Computed values

## MoTeSe (space group P-3m1)
r2SCAN+D4 results
mean electron mass: 0.67 electron masses

## orthorhombic AcTc₄Ge₂ (space group Cmmm)
isotropic Eliashberg theory in PBEsol results
superconducting temperature by isotropic Eliashberg theory: 1.0 K

## TlOF (space group R-3m)
DFT (r2SCAN) results
net moment: 0.00 μB per atom

## cubic TiRuAl₂ (space group F-43m)
DFT-PBE results
volume: 14.6 Å³ per atom

## TiAgAl2 (space group P3m1)
DFT (r2SCAN) results
density of states within about 0.2 eV of the Fermi level: 0.888 states/eV per atom
mean Fermi velocity: 2.422 10⁵ m/s
Drude plasma energy (mean over directions): 3.652 eV
Drude plasma energy (in the basal plane): 3.781 eV
Drude plasma energy (along c): 3.380 eV
resistivity times mean free path, ρλ (mean over directions): 11.61 10⁻¹⁶ Ω m²

## α-thallium, at 0.5 GPa
DFT (r2SCAN) results
change in volume: -1.580 %

## villiaumite (sodium fluoride)
PBE0@PBE results
calculated band gap: 9.29 eV
measured: band gap = 11.5 eV (approximate)

## monoclinic CuCrBr₄ (space group P2/m), ultrathin sheet, 2 layers
vdW-DF2 results
cleavage energy: 0.25 J/m²

## hexagonal palladium(II) selenide (space group P6₃/mmc)
DFT-PBE results
lowest optical phonon at the zone centre (negative if imaginary): 86.13 cm⁻¹

## Ca3H(BH4)2As (space group P21)
DFT (r2SCAN) results
volume: 12.6 Å³ per atom

## KPt2Ge2 (space group I4/mmm)
DFT-PBE results
volume: 23.3 Å³ per atom

## hexagonal LaPdSn (space group P-62m)
DFT-PBE results
volume: 24.3 Å³ per atom

## LiB3O5 (space group Cmc21)
DFT (r2SCAN) results
energy of formation: -2.48 eV per atom
measured: Li2B6O10 (Pna21): formation enthalpy = -1113.7 kcal/mol (polycrystal, 298 K, solution calorimetry)

## 1T-palladium ditelluride, +1.6% biaxial strain in the (0001) plane
DFT-PBEsol results
volume: 24.2 Å³ per atom
measured: unstrained PdTe2 (P-3m1): volume = 23.90 Å³/atom (113 K, diffraction)

## orthorhombic yttrium tritelluride (space group Cmcm)
r2SCAN+rVV10 results
share of sunlight that a flat surface absorbs: 42 %
plasmonic quality −ε1/ε2 at 633 nm: 1.07
reflectance at 633 nm: 64 %

## monoclinic thulium tantalate (space group P2/c)
hybrid DFT (HSE06) results
remark: 4f levels left out
calculated band gap: 5.82 eV

## SrIF (space group Pnma), temperature: 300
Boltzmann equation in PET-MAD, on a structure that the potential relaxed and DFT didn't results
mean lattice thermal conductivity at 300 K by the Boltzmann equation in a learned potential: 1.51 W/(m K)
lattice thermal conductivity in its best direction at 300 K by the Boltzmann equation in a learned potential: 2.44 W/(m K)
lattice thermal conductivity in its worst direction at 300 K by the Boltzmann equation in a learned potential: 0.88 W/(m K)
ratio of the best direction's lattice thermal conductivity to the worst's at 300 K by the Boltzmann equation in a learned potential: 2.77
mean lattice thermal conductivity with one isotope of each element at 300 K by the Boltzmann equation in a learned potential: 1.51 W/(m K)
mean width of the phonons, as a share of their frequency, at 300 K by the Boltzmann equation in a learned potential: 2.6 %

## tetragonal Tl₂TeI₂Br₄ (space group I4/m)
HSEsol results
volume: 34.5 Å³ per atom

## hexagonal ordered FeSe₀.₅Te₀.₅ (space group P-6m2)
DFT-PBE results
energy of formation: 0.01 eV per atom

## cubic titanium dibromide (space group Fm-3m)
MS2 results
volume: 24.9 Å³ per atom

## tetragonal Mg₂Pd₄HgBi (space group P4/mmm)
DFT (r2SCAN) results
energy of formation: -0.45 eV per atom

## hexagonal Ti₅Nb (space group P-62m)
DFT (r2SCAN) results
density: 5.34 g/cm³
energy above competing phases: 35 meV/atom
cohesive energy: 4.94 eV/atom
states at Fermi level: 1.23 per eV per atom

## orthorhombic MnICl (space group Pmmn)
r2SCAN+rVV10 results
largest atomic moment: 4.31 μB
magnetisation: 0.00 T
lead of parallel spins over the best other order: -26 meV per magnetic atom

## wurtzite BP (space group P63mc), at 2 GPa
DFT-PBEsol results
bulk modulus: 177 GPa
measured: BP (cubic zinc-blende, F-43m) at ambient pressure: bulk modulus = 179 GPa (single crystal, 300 K, single-crystal synchrotron XRD in diamond anvil cell)

## tetragonal TiRuAl (space group I4mm)
DFT-PBEsol results
lowest optical phonon at the zone centre (negative if imaginary): 192.1 cm⁻¹

## CdI2-type cobalt(II) bromide
r2SCAN+U+rVV10 results
net moment: 0.00 μB per atom

## K2NiS2 (space group Cmc21)
the Bethe-Salpeter equation (on r2SCAN's bands) results
binding energy of the lowest singlet exciton by the Bethe-Salpeter equation: 0.897 eV
separation of the lowest singlet from the first that isn't dark: 660 meV
height of the lowest singlet exciton above the lowest triplet: 670.2 meV

## CaLa3H2 (space group R-3m)
isotropic Eliashberg theory in PBEsol results
superconducting temperature by isotropic Eliashberg theory: 5.3 K

## hexagonal YAuSn (space group P6₃mc)
DFT (r2SCAN) results
resistivity times mean free path, ρλ (along c): 157.3 10⁻¹⁶ Ω m²

## trigonal magnesium hexafluorosilicate (space group P312)
G₀W₀@r2SCAN results
least direct gap by G0W0 from r2SCAN: 13.79 eV
excess of the least direct gap over the band gap by G0W0 from r2SCAN: 0.18 eV

## orthorhombic sodium manganate (space group Cmcm)
r2SCAN+U+rVV10 results
density: 2.97 g/cm³
energy above competing phases: 88 meV/atom

## orthorhombic Ca₂Ga₂O₅ (space group Ima2)
DFT (r2SCAN) results
volume: 12.1 Å³ per atom